YRhGa2 (Cmcm) | GGA-PBEsol | lowest principal resistivity ρ_min at 300 K (phonon scattering only) 46.13 μΩ cm | resistivity anisotropy ρ_max/ρ_min 1.12 | phonon contribution to the electrical resistivity at 77 K (Ziman formula) 9.88 μΩ cm | relative temperature coefficient of the electron-phonon resistivity, d(ln ρ)/dT, at 300 K 0.35 % per K | electron mean free time in the Drude model at 300 K 4.7 fs | plasma frequency (PBEsol) 4.63 eV
tetragonal LuInTe (P4/nmm, tetragonal) | r2SCAN+rVV10 (remark: the magnetic order is undecided) | largest local moment 0.05 μB | saturation magnetisation μ_0M_s 0.03 T | abs((N_↑ − N_↓)/(N_↑ + N_↓)) at E_F 10 %
wurtzite aluminum arsenide | GGA-PBE | frequency of the lowest Γ-point optical mode (negative values denote imaginary frequencies) 70.56 cm^-1
B4N3P (Cm), (010) surface, 5.5 Å film | r²SCAN (remark: doubtful: the cells may differ in a second way, such as a distortion that only some of them made, so their differences needn't come from the stated change) | surface energy γ 0.07 J/m²
monoclinic LiCo2O3 (C2/m, monoclinic) | HSE | calculated bandgap energy 3.12 eV
monoclinic Ra2BiPaO6 (C2/m, monoclinic) | r²SCAN | E_form -2.91 eV per atom
tetragonal LiMg2P2 (I4/mmm, tetragonal) | r²SCAN | E_form -0.45 eV per atom
triclinic RbAl(SeO4)2 (P-1, triclinic) | r²SCAN | mass per unit volume 3.51 g/cm^3 | E_hull (compound itself excluded from the hull) 82 meV per atom | energy of cohesion 4.10 eV per atom
rhombohedral K3La3Te2S4 (R-3m, rhombohedral) | r²SCAN | E_form -2.02 eV per atom
monoclinic Rb4ZnFe2GeS8 (P2, monoclinic) | r²SCAN | volume per atom 27.7 Å³ per atom
orthorhombic ScGa2AlN4 (Cmmm, orthorhombic) | DFT-LDA | Voigt–Reuss–Hill shear modulus 160.7 GPa | VRH Young's modulus 395.8 GPa | ν_H 0.232 | polycrystalline longitudinal sound velocity 8.802 km s⁻¹ | v_t (polycrystal) 5.201 km s⁻¹
Mg3ZnO4 (Pm-3m) | GGA-PBEsol | lattice thermal conductivity (κ_xx + κ_yy + κ_zz)/3 at 300 K 21.28 W m-1 K-1 | directionally averaged lattice thermal conductivity at 300 K without isotope scattering 22.12 W m-1 K-1
fluorite-type AuGa2 | GGA-PBE | volume per atom 19.9 Å³ per atom; vs lab value: volume 18.57 Å³/atom (diffraction)
tetragonal iron antimonate (I41md, tetragonal) | r2SCAN+rVV10 | E_form -1.67 eV per atom
tetragonal AgAl3 (I4/mmm, tetragonal) | PW91+SOC | density of states within about 0.2 eV of the Fermi energy 0.329 states/eV per atom | average Fermi velocity 13.38 10⁵ m/s
LaCd (R-3m) | GGA-PBEsol | calculated bandgap energy 0.00 eV
trigonal MnTiI4 (P-3m1, trigonal), double counting: following, kelvin: 300 | PBEsol+DMFT at 300 K | magnetic-ion contribution to the states at the poorer edge of the DMFT gap (0 if there is no gap or a wide band sets it) 89 %
monoclinic AsHBr2 (P21, monoclinic) | r2SCAN+D4 | E_form -0.31 eV per atom
tetragonal InAl2P2As (I-4m2, tetragonal), +3% biaxial (001) strain at constant perpendicular cell length | HSE06@PBE | calculated bandgap energy 2.17 eV
antiperovskite Sc3InB (Pm-3m) | r2SCAN+rVV10 | E_form -0.49 eV per atom
rhombohedral RbTlBaCr2O8 (R3m, rhombohedral) | DD-r2SCANH with spin-orbit coupling | calculated bandgap energy 4.90 eV
rhombohedral Sr2LaN2 (R-3m, rhombohedral) | r2SCAN+rVV10 | E_form -1.06 eV per atom
NbPt2 (Immm), on the lattice of VPt2 | GGA-PBEsol | mean nearest-neighbor separation 2.697 Å | mean Nb-site bond distance (CN = 12) 2.713 Å
BaCuF4 (Cmc21) | PBEsol+U | ε_∞ 2.71 | min. optical phonon freq. 56 cm^-1 | highest zone-centre vibrational frequency including the LO shift 551 cm^-1 | total hyperbolic bandwidth 334 cm^-1 | frequency of the softest polar mode 56 cm^-1